First-principles data

WP in I41md by DFT (PBE) → lowest optical phonon at the zone centre (negative if imaginary) 113.0 cm⁻¹
AlB2-type ScB2 in P6/mmm by PET-MAD-S 1.6 (machine-learned potential) → lowest optical phonon at the zone centre (negative if imaginary) 423.1 cm⁻¹
Li2PtTe in P63/mmc by r²SCAN+rVV10 → density 7.58 g/cm³, cohesive energy 3.62 eV/atom, states at Fermi level 0.068 per eV per atom
TlCd in P4/mmm by AM05 → volume 25.4 Å³ per atom
Cd2SSe in P-4m2 by DFT (PBEsol) (remark: doubtful) → lattice thermal conductivity along the c axis at 300 K 8.458 W/(m K)
LaRu2Si2 in Fmmm by PET-OMAD-S (machine-learned potential) → shear modulus (Hill average) 65.09 GPa, Young's modulus (Hill average) 166.8 GPa, Poisson's ratio (Hill average) 0.281, longitudinal speed of sound in a polycrystal 5.310 km/s, transverse speed of sound in a polycrystal 2.928 km/s, elastic Debye temperature 375.1 K; vs experiment: LaRu2Si2 (I4/mmm): Debye temperature 320 K (polycrystal, calorimetric, low-temperature specific heat)
rock-salt EuTe by DFT (PBEsol) → energy to lift an f electron into the empty bands, in the Hubbard-I limit 1.8 eV
CeCo5As3 in Cmcm by DFT (PBE) → density 8.44 g/cm³, energy above competing phases 40 meV/atom, cohesive energy 4.72 eV/atom, states at Fermi level 0.99 per eV per atom
ZrRhSb in F-43m by r²SCAN+rVV10 → density 8.48 g/cm³, cohesive energy 6.00 eV/atom
LiMgCl3 in C2/m by r²SCAN+rVV10 → formation energy -2.15 eV per atom
PdTe2 in P-3m1, +2.4% biaxial strain in the (0001) plane by DFT (PBE) → lowest optical phonon at the zone centre (negative if imaginary) 68.21 cm⁻¹
CaMgCu2As2 in Pnnm by DFT (r2SCAN) → formation energy -0.64 eV per atom
Mn5H2F8 in I41md by r²SCAN+U → magnetic moment 0.00 μB per atom
Cs2Ag2CrS4 in P42/mcm by PBEsol+DMFT at 600 K, paramagnetic → largest instantaneous local moment along one axis by DMFT 2.58 μB, paramagnet's largest lasting local moment along one axis by DMFT 2.1 μB, gap of the paramagnet by DMFT 0.4 eV
NaAgF3 in Pnma by DFT (r2SCAN) → density 4.52 g/cm³, energy above competing phases 16 meV/atom, cohesive energy 3.29 eV/atom
ZrCu in Pm-3m by DFT (PBE) → density 7.33 g/cm³, energy above competing phases 52 meV/atom, cohesive energy 4.98 eV/atom, states at Fermi level 1.33 per eV per atom; vs experiment: ZrCu (amorphous, metallic glass): density 7.33 g/cm³